Simulation summary

Q: What does r²SCAN+U give for orthorhombic AuFe₂F₃ (Imm2, orthorhombic)?
A: The largest altermagnetic splitting is 0.07 eV, the mean altermagnetic splitting is 0.024 eV and the lead of the best altermagnetic order over the best other is 6.2 meV per magnetic atom.

Task: estimate the PBEsol+D3(BJ) result for rhombohedral ZnHgSeTe (R3m, rhombohedral).
Answer: calculated band gap 0.00 eV

Q: What does DFT (r2SCAN) give for Mn3RhAl4 (P4/mmm)?
A: The density is 5.71 g/cm³, the energy above competing phases is 56 meV/atom, the cohesive energy is 4.17 eV/atom and the states at Fermi level is 0.32 per eV per atom.

Task: estimate the DFT (r2SCAN) result for C14 HfAl2 (P63/mmc).
Answer: share of sunlight that a flat surface absorbs 41 %, plasmonic quality −ε1/ε2 at 450 nm 0.02, reflectance at 450 nm 56 % and contrast of the reflectance between polarisations at 450 nm 2 points

Task: estimate the PBEsol+DMFT at 600 K with a fixed double counting, paramagnetic result for hexagonal SnInNi₆ (P6̄m2, hexagonal) (double counting: fixed, kelvin: 600).
Answer: paramagnet's gap by DMFT 0.0 eV, mass enhancement by DMFT 1.6, electronic heat capacity coefficient γ by DMFT, per formula unit 19.3 mJ/(mol K²), paramagnet's largest lasting local moment along one axis by DMFT 0.1 μB and largest instantaneous local moment along one axis by DMFT 0.99 μB

Task: estimate the PET-OMAD-S (machine-learned potential) result for tetragonal Ag₂NbTa (P4/mmm, tetragonal).
Answer: elastic constant C11 236.4 GPa, elastic constant C12 114.8 GPa, elastic constant C13 120.4 GPa, elastic constant C33 227.1 GPa and elastic constant C44 84.66 GPa

Q: What does PBEsol, Reuss's bound at 300 K give for skutterudite-type NiP₃?
A: The Reuss bulk modulus at 300 K by PBEsol is 130.2 GPa.

Task: estimate the PET-OMAD-S (machine-learned potential) result for ScAg2Al (Fm-3m).
Answer: volume 17.2 Å³ per atom
Measurements on it find a volume of 17.68 Å³/atom (diffraction).

Q: What does r²SCAN (on a learned potential's structures, which DFT didn't relax again where its forces were small, with any size correction from that potential's own relaxations) give for Sr3CaTiO6 (R-3c) (ion: H, by: interstitial, directions: 1)?
A: The migration barrier for interstitial H is 0.40 eV.

Q: What does r²SCAN+D4 give for orthorhombic BiSbSe₃ (Pmn2₁, orthorhombic)?
A: The formation energy is -0.31 eV per atom.

Task: estimate the PBE+D3(BJ) result for a 2D sheet of rhombohedral ZnCuAsBr (R3m, rhombohedral) (2-layer).
Answer: cleavage energy 0.33 J/m²

Q: What does DFT-PBE give for orthorhombic CoTbGe₂ (Cmcm, orthorhombic)?
A: The volume is 17.9 Å³ per atom.

Q: What does hybrid DFT (HSE06) give for orthorhombic BeTlCl₃ (Pnma, orthorhombic)?
A: The calculated least direct gap is 3.66 eV.

Q: What does vdW-DF-cx give for monoclinic TiSe₃ (P2₁/m, monoclinic)?
A: The density is 5.74 g/cm³, the energy above competing phases is 4 meV/atom and the states at Fermi level is 0.29 per eV per atom.

Task: estimate the DFT (r2SCAN) result for cubic BiTlCa (F4̄3m, cubic).
Answer: mean Fermi velocity 5.835 10⁵ m/s

Q: What does DFT (r2SCAN) give for hexagonal Co₃MgSiB (P6̄2m, hexagonal) (remark: the magnetic order is undecided)?
A: The magnetisation is 0.00 T and the size of the spin polarisation at Fermi level is 0.0 %.

Q: What does PET-OMat, quasi-harmonic to first order, on a structure that the potential relaxed and DFT didn't give for triclinic Mn₃O₅ (P1̄, triclinic)?
A: The mean linear thermal expansion at 300 K by a learned potential is 8.5 10⁻⁶/K, the mean linear thermal expansion from 300 to 1000 K by a learned potential is 10.3 10⁻⁶/K, the mean Grüneisen parameter at 300 K by a learned potential is 0.97 and the thermal pressure coefficient at 300 K by a learned potential is 2.66 MPa/K.

Q: What does r²SCAN+rVV10 give for trigonal Bi₂YLi₃ (P3̄m1, trigonal)?
A: The formation energy is -0.81 eV per atom.

Task: estimate the DFT-PBEsol result for hexagonal CaAs (P6̄2m, hexagonal).
Answer: formation energy -1.10 eV per atom

Task: estimate the DFT-PBEsol result for a (110)-oriented surface of tetragonal Au₄V (I4/m, tetragonal) (4.5 Å thick film).
Answer: magnetic moment 0.43 μB per atom

Q: What does hybrid DFT (HSE06) give for monoclinic TiInSeBr₅ (P2, monoclinic)?
A: The calculated band gap is 1.64 eV.

Q: What does hybrid DFT (HSE06) give for monoclinic Lu₁₇Sr₆LiO₃₂ (Pm, monoclinic)?
A: The density is 8.68 g/cm³ and the energy above competing phases is 38 meV/atom.

Task: estimate the SevenNet-0+D3(BJ) (machine-learned potential) result for a 2D sheet of trigonal In₂Cd₂O₅ (P3̄m1, trigonal) (layer count 1).
Answer: cleavage energy 0.39 J/m²

Q: What does DFT-PBE give for hcp Ti?
A: The density of states within about 0.2 eV of the Fermi level is 1.091 states/eV per atom and the mean Fermi velocity is 2.718 10⁵ m/s.